DFT results

- Fe3Co4Ga (space group Im-3m), double counting: fixed, kelvin: 600: PBEsol+DMFT at 600 K with a fixed double counting, paramagnetic paramagnet's gap by DMFT 0.0 eV, paramagnet's largest lasting local moment along one axis by DMFT 2.5 μB, largest instantaneous local moment along one axis by DMFT 2.72 μB
- BaMnGa (space group P4/nmm, #129), double counting: fixed, kelvin: 600: PBEsol+DMFT at 600 K with a fixed double counting, paramagnetic paramagnet's gap by DMFT 0.0 eV, paramagnet's largest lasting local moment along one axis by DMFT 3.6 μB, largest instantaneous local moment along one axis by DMFT 3.75 μB
- Co5Ga3 (space group Cmmm, #65), double counting: fixed, kelvin: 600: PBEsol+DMFT at 600 K with a fixed double counting, paramagnetic paramagnet's gap by DMFT 0.0 eV, paramagnet's largest lasting local moment along one axis by DMFT 1.7 μB, largest instantaneous local moment along one axis by DMFT 1.91 μB
- LiNiO2 (lithium nickel dioxide) (space group P21/c, #14), double counting: following, kelvin: 600: PBEsol+DMFT at 600 K, paramagnetic paramagnet's gap by DMFT 0.4 eV, paramagnet's largest lasting local moment along one axis by DMFT 1.0 μB, largest instantaneous local moment along one axis by DMFT 1.34 μB; vs measured: LiNiO2 (R-3m): band gap 0.4 eV (powder)
- Lu6Co6Ni16Al (space group Fm-3m, #225), double counting: fixed, kelvin: 600: PBEsol+DMFT at 600 K with a fixed double counting, paramagnetic paramagnet's gap by DMFT 0.0 eV, mass enhancement by DMFT 1.9, electronic heat capacity coefficient γ by DMFT, per formula unit 138.1 mJ/(mol K²), paramagnet's largest lasting local moment along one axis by DMFT 0.8 μB, largest instantaneous local moment along one axis by DMFT 1.56 μB
- Co2FeSe4 (space group C2/m), double counting: fixed, kelvin: 600: PBEsol+DMFT at 600 K with a fixed double counting, paramagnetic paramagnet's gap by DMFT 0.0 eV, paramagnet's largest lasting local moment along one axis by DMFT 2.3 μB, largest instantaneous local moment along one axis by DMFT 2.62 μB
- Li2MnO2 (space group Immm, #71), double counting: following, kelvin: 600: PBEsol+DMFT at 600 K with no U on the anions, paramagnetic paramagnet's gap by DMFT 0.0 eV, paramagnet's largest lasting local moment along one axis by DMFT 3.5 μB, largest instantaneous local moment along one axis by DMFT 3.61 μB
- Mn2AuZn (space group Fm-3m, #225), double counting: fixed, kelvin: 600: PBEsol+DMFT at 600 K with a fixed double counting, paramagnetic paramagnet's gap by DMFT 0.0 eV, paramagnet's largest lasting local moment along one axis by DMFT 3.6 μB, largest instantaneous local moment along one axis by DMFT 3.75 μB
- Fe3Pt (space group I4/mmm, #139), double counting: fixed, kelvin: 1200: PBEsol+DMFT at 1200 K with a fixed double counting, paramagnetic paramagnet's gap by DMFT 0.0 eV, paramagnet's largest lasting local moment along one axis by DMFT 2.4 μB, largest instantaneous local moment along one axis by DMFT 2.67 μB
- TiOF (titanium(III) oxyfluoride) (space group Pmn21, #31), double counting: following, kelvin: 600: PBEsol+DMFT at 600 K, paramagnetic paramagnet's gap by DMFT 1.7 eV, paramagnet's largest lasting local moment along one axis by DMFT 1.0 μB, largest instantaneous local moment along one axis by DMFT 1.30 μB
- ThMnC2 (space group Amm2), double counting: fixed, kelvin: 600: PBEsol+DMFT at 600 K with a fixed double counting, paramagnetic paramagnet's gap by DMFT 0.0 eV, mass enhancement by DMFT 3.0, electronic heat capacity coefficient γ by DMFT, per formula unit 40.1 mJ/(mol K²), lasting local moment by DMFT 1.6 μB, instantaneous local moment by DMFT 2.42 μB
- scacchite (MnCl2) (space group R-3m), u: 4.5, double counting: following, kelvin: 600: PBEsol+DMFT at 600 K with U = 4.5 eV, paramagnetic paramagnet's gap by DMFT 4.8 eV, paramagnet's largest lasting local moment along one axis by DMFT 4.8 μB, largest instantaneous local moment along one axis by DMFT 4.86 μB
- LiMn2SbO6 (space group R3, #146), double counting: following, kelvin: 600: PBEsol+DMFT at 600 K with no U on the anions, paramagnetic paramagnet's gap by DMFT 2.0 eV, paramagnet's largest lasting local moment along one axis by DMFT 4.7 μB, largest instantaneous local moment along one axis by DMFT 4.77 μB
- Cs2CrSe2 (space group Ibam, #72), double counting: following, kelvin: 600: PBEsol+DMFT at 600 K, paramagnetic paramagnet's gap by DMFT 0.0 eV, paramagnet's largest lasting local moment along one axis by DMFT 4.0 μB, largest instantaneous local moment along one axis by DMFT 4.07 μB
- VCl4 (vanadium(IV) chloride) (space group P2/m, #10), u: 4.7, double counting: following, kelvin: 600: PBEsol+DMFT at 600 K with U = 4.7 eV, paramagnetic paramagnet's gap by DMFT 0.4 eV, paramagnet's largest lasting local moment along one axis by DMFT 1.1 μB, largest instantaneous local moment along one axis by DMFT 1.75 μB
- FeIrGe (space group F-43m), double counting: fixed, kelvin: 600: PBEsol+DMFT at 600 K with a fixed double counting, paramagnetic paramagnet's gap by DMFT 0.0 eV, paramagnet's largest lasting local moment along one axis by DMFT 2.5 μB, largest instantaneous local moment along one axis by DMFT 2.73 μB
- Li2NiN (space group P6/mmm, #191), double counting: fixed, kelvin: 600: PBEsol+DMFT at 600 K with a fixed double counting, paramagnetic paramagnet's gap by DMFT 0.0 eV, mass enhancement by DMFT 1.9, electronic heat capacity coefficient γ by DMFT, per formula unit 6.4 mJ/(mol K²), paramagnet's largest lasting local moment along one axis by DMFT 0.3 μB, largest instantaneous local moment along one axis by DMFT 1.10 μB
- Pt2Mo-type VNi2 (space group Immm), double counting: fixed, kelvin: 600: PBEsol+DMFT at 600 K with a fixed double counting, paramagnetic paramagnet's gap by DMFT 0.0 eV, mass enhancement by DMFT 1.4, electronic heat capacity coefficient γ by DMFT, per formula unit 8.3 mJ/(mol K²), paramagnet's largest lasting local moment along one axis by DMFT 0.2 μB, largest instantaneous local moment along one axis by DMFT 1.89 μB
- BaFeO4 (barium ferrate(VI)) (space group Pnma, #62), double counting: following, kelvin: 600: PBEsol+DMFT at 600 K, paramagnetic paramagnet's gap by DMFT 0.7 eV, paramagnet's largest lasting local moment along one axis by DMFT 1.6 μB, largest instantaneous local moment along one axis by DMFT 2.21 μB
- TiVAs (space group I4/mmm, #139), double counting: fixed, kelvin: 600: PBEsol+DMFT at 600 K with a fixed double counting, paramagnetic paramagnet's gap by DMFT 0.0 eV, mass enhancement by DMFT 1.3, electronic heat capacity coefficient γ by DMFT, per formula unit 6.7 mJ/(mol K²), paramagnet's largest lasting local moment along one axis by DMFT 0.2 μB, largest instantaneous local moment along one axis by DMFT 1.81 μB
- Ba3TiTc2O9 (space group P4/mmm), double counting: following, kelvin: 600: PBEsol+DMFT at 600 K, paramagnetic paramagnet's gap by DMFT 0.9 eV, paramagnet's largest lasting local moment along one axis by DMFT 2.5 μB, largest instantaneous local moment along one axis by DMFT 2.75 μB
- FeNi3Si2 (space group P-3m1, #164), double counting: fixed, kelvin: 600: PBEsol+DMFT at 600 K with a fixed double counting, paramagnetic paramagnet's gap by DMFT 0.0 eV, mass enhancement by DMFT 1.8, electronic heat capacity coefficient γ by DMFT, per formula unit 22.8 mJ/(mol K²), paramagnet's largest lasting local moment along one axis by DMFT 0.8 μB, largest instantaneous local moment along one axis by DMFT 1.88 μB
- RbRu2O5(OH) (space group Cm, #8), double counting: following, kelvin: 600: PBEsol+DMFT at 600 K, paramagnetic paramagnet's gap by DMFT 0.0 eV, paramagnet's largest lasting local moment along one axis by DMFT 0.8 μB, largest instantaneous local moment along one axis by DMFT 1.84 μB
- ThMnNi4 (space group F-43m), double counting: fixed, kelvin: 600: PBEsol+DMFT at 600 K with a fixed double counting, paramagnetic paramagnet's gap by DMFT 0.0 eV, paramagnet's largest lasting local moment along one axis by DMFT 3.8 μB, largest instantaneous local moment along one axis by DMFT 3.88 μB
- CsVCl3 (cesium trichlorovanadate(II)) (space group P63/mmc, #194), u: 5.2, double counting: following, kelvin: 600: PBEsol+DMFT at 600 K with U = 5.2 eV, paramagnetic paramagnet's gap by DMFT 2.3 eV, paramagnet's largest lasting local moment along one axis by DMFT 2.9 μB, largest instantaneous local moment along one axis by DMFT 3.02 μB
- Sr3VHO4 (space group Pmmm), double counting: following, kelvin: 600: PBEsol+DMFT at 600 K, paramagnetic paramagnet's gap by DMFT 0.0 eV, paramagnet's largest lasting local moment along one axis by DMFT 1.9 μB, largest instantaneous local moment along one axis by DMFT 2.21 μB
- CoTeSe (space group Pmn21), double counting: fixed, kelvin: 600: PBEsol+DMFT at 600 K with a fixed double counting, paramagnetic paramagnet's gap by DMFT 0.0 eV, mass enhancement by DMFT 2.1, electronic heat capacity coefficient γ by DMFT, per formula unit 15.0 mJ/(mol K²), paramagnet's largest lasting local moment along one axis by DMFT 0.6 μB, largest instantaneous local moment along one axis by DMFT 1.48 μB
- double perovskite barium manganese tungstate, double counting: following, kelvin: 600: PBEsol+DMFT at 600 K, paramagnetic paramagnet's gap by DMFT 2.5 eV, paramagnet's largest lasting local moment along one axis by DMFT 4.8 μB, largest instantaneous local moment along one axis by DMFT 4.82 μB
- MnO(OH) (manganese(III) oxide hydroxide) (space group Cm, #8), double counting: following, kelvin: 600: PBEsol+DMFT at 600 K, paramagnetic paramagnet's gap by DMFT 2.1 eV, paramagnet's largest lasting local moment along one axis by DMFT 3.9 μB, largest instantaneous local moment along one axis by DMFT 3.99 μB
- Li2NiF5 (space group C2/m, #12), double counting: following, kelvin: 600: PBEsol+DMFT at 600 K with no U on the anions, paramagnetic paramagnet's gap by DMFT 0.0 eV, mass enhancement by DMFT 2.8, electronic heat capacity coefficient γ by DMFT, per formula unit 9.3 mJ/(mol K²), paramagnet's largest lasting local moment along one axis by DMFT 0.8 μB, largest instantaneous local moment along one axis by DMFT 1.33 μB
- Mn5O8 (space group R-3m, #166), double counting: following, kelvin: 600: PBEsol+DMFT at 600 K, paramagnetic (remark: probably too wide) paramagnet's gap by DMFT 2.5 eV
- Ti6Mn7H3 (space group R32), double counting: fixed, kelvin: 600: PBEsol+DMFT at 600 K with a fixed double counting, paramagnetic paramagnet's gap by DMFT 0.0 eV, mass enhancement by DMFT 2.1, electronic heat capacity coefficient γ by DMFT, per formula unit 114.7 mJ/(mol K²), paramagnet's largest lasting local moment along one axis by DMFT 1.2 μB, largest instantaneous local moment along one axis by DMFT 2.47 μB